{"compound": "MoSi2-type Ti2Pd", "system": "+0.75% biaxial strain in the (110) plane", "method": "DFT-PBEsol", "V/N [Å³/atom]": 16, "expt.": "unstrained Ti2Pd (I4/mmm): volume 16.00 Å³/atom (diffraction)"}
{"compound": "SrLaRu", "space_group": "Cmcm, #63", "method": "DFT-r2SCAN", "DOS within ~0.2 eV of EF [states/eV per atom]": 1.254}
{"compound": "Mo3Se2S4", "space_group": "P3m1", "method": "r²SCAN+rVV10 and r²SCAN", "vibrational frequency with the highest IR intensity [1/cm]": 294, "integrated IR intensity (strongest peak) [km/mol]": 96.6, "IR intensity summed over all modes [km/mol]": 181, "ωLO,max [1/cm]": 466}
{"compound": "PdPtAgSn", "space_group": "F-43m, #216", "method": "DFT-r2SCAN", "bulk modulus B [GPa]": 159}
{"compound": "Ac2(CN2)S2", "space_group": "C2/m, #12", "method": "DFT-r2SCAN", "maximum phonon frequency [1/cm]": 2079, "highest longitudinal-optic mode frequency at the Brillouin zone centre [1/cm]": 2079, "phonon band centre [1/cm]": 364, "Debye temperature from the first moment of the phonon density of states [K]": 698, "width of the largest phonon bandgap [1/cm]": 720, "phonon zero-point energy EZP [meV atom⁻¹]": 67.6}
{"compound": "Fm-3m NiSi2(111) on R-3m Bi2Te3(0001)", "method": "r²SCAN+rVV10", "minimum interfacial distance [Å]": 2.87}
{"compound": "La2PtZnIn", "space_group": "P21/m, #11", "method": "DFT-r2SCAN", "absorption cross section per unit volume of a small sphere in water from 400 to 700 nm [μm²/μm³]": 19, "absorption cross section per unit volume of a small sphere in water from 700 to 1350 nm [μm²/μm³]": 5.3}
{"compound": "LaCuOTe", "space_group": "P4/nmm, #129", "method": "r²SCAN+SOC", "undoped Seebeck coefficient at 600 K [uV/K]": -196, "undoped Seebeck coefficient at 900 K [uV/K]": -127}